Simulation summary

When Sn1 Zr5 in Cmmm is calculated with r2SCAN, the convex hull distance ΔE<sub>hull</sub> is 33 meV per atom, the energy of cohesion is 5.53 eV per atom, the electronic DOS g(E<sub>F</sub>) is 0.86 per eV per atom, the unenhanced Sommerfeld coefficient γ is 12.12 mJ/(mol K²), the density is 7.00 g/cm³ and the energy of formation including the spin-orbit interaction is -0.248 eV per atom.
When Pd1 Te2 in P-3m1 is calculated with r2SCAN+rVV10, the convex hull distance ΔE<sub>hull</sub> is 0.0 meV per atom, the energy of cohesion is 3.50 eV per atom, the electronic DOS g(E<sub>F</sub>) is 0.47 per eV per atom, the unenhanced Sommerfeld coefficient γ is 3.33 mJ/(mol K²), the density is 8.18 g/cm³ and the energy of formation including the spin-orbit interaction is -0.344 eV per atom. Experimentally, it has a Sommerfeld coefficient of 6 mJ/(mol K²) (from 0.4 to 3 K, from the normal state's heat capacity, on a single crystal), a density of 8.3 g/cm³ (Cd(OH)2 (C6) type, single crystal, X-ray density) and a formation enthalpy of -75.75 kJ/mol (298.15 K, solution calorimetry).
When the (100) surface of YCoSi in P4/nmm (3.9 Å film) is calculated with PBEsol+DMFT, the electronic specific-heat coefficient γ is 6.111 mJ/(mol K²).
We ran PET-OMAD-S (machine-learned potential) on wurtzite ZnSe in P63mc (at 3 GPa) and found that its S(298.15 K) is 71.52 J/(mol K). In experiments on ZnSe (F-43m) at ambient pressure, the standard entropy is 16.8 cal/(mol K) (298 K).
We ran r2SCAN on N3 O1 Sc4 in Pm-3m and found that its convex hull distance ΔE<sub>hull</sub> is 12 meV per atom, its energy of cohesion is 6.66 eV per atom, its electronic DOS g(E<sub>F</sub>) is 0.16 per eV per atom, its unenhanced Sommerfeld coefficient γ is 3.12 mJ/(mol K²) and its density is 4.40 g/cm³.
We ran r2SCAN on As1 Au1 Ca2 in Fm-3m and found that its softest optical mode frequency at q = 0 (negative if unstable) is 66.49 1/cm, its average linear CTE at room temperature is 18.29 10⁻⁶/K, its heat-capacity-weighted average of the mode Grüneisen parameters at room temperature is 1.809, its C<sub>p</sub>(300 K) is 99.40 J/(mol K) and its S(298.15 K) is 170.88 J/(mol K).
When NaLuCl4 in Pbcn is calculated with r2SCAN+rVV10, the S<sub>vib</sub> at 50 K is 34.8 J/(mol K), the S<sub>vib</sub> at 100 K is 88.2 J/(mol K), the S<sub>vib</sub> at 200 K is 170.4 J/(mol K), the S<sub>vib</sub> at 298 K is 225.6 J/(mol K), the S<sub>vib</sub> at 600 K is 327.0 J/(mol K) and the S<sub>vib</sub> at 1000 K is 403.2 J/(mol K).
When Au1 C1 Sc2 Y1 in P4/mmm is calculated with r2SCAN, the convex hull distance ΔE<sub>hull</sub> is 57 meV per atom, the energy of cohesion is 5.32 eV per atom, the electronic DOS g(E<sub>F</sub>) is 0.57 per eV per atom, the unenhanced Sommerfeld coefficient γ is 6.70 mJ/(mol K²), the density is 6.61 g/cm³ and the energy of formation including the spin-orbit interaction is -0.691 eV per atom.
When V1 W2 in I4/mmm (sheared by +4.5% between the [001] and [110] axes) is calculated with PBEsol+DMFT, the electronic specific-heat coefficient γ is 3.546 mJ/(mol K²).
We ran PBEsol+DMFT on S5 V2 in P2<sub>1</sub>/m (uniaxial [010] strain of +0.5%) and found that its electronic specific-heat coefficient γ is 1.386 mJ/(mol K²).
When In1 Ru1 Zr2 in P2/m is calculated with r2SCAN, the convex hull distance ΔE<sub>hull</sub> is 93 meV per atom, the energy of cohesion is 5.50 eV per atom, the electronic DOS g(E<sub>F</sub>) is 0.69 per eV per atom, the unenhanced Sommerfeld coefficient γ is 6.48 mJ/(mol K²) and the density is 8.29 g/cm³.
We ran PBEsol+DMFT on Mo1 N2 V1(11-20) in P-6m2 (thickness t = 4.2 Å) and found that its electronic specific-heat coefficient γ is 10.176 mJ/(mol K²).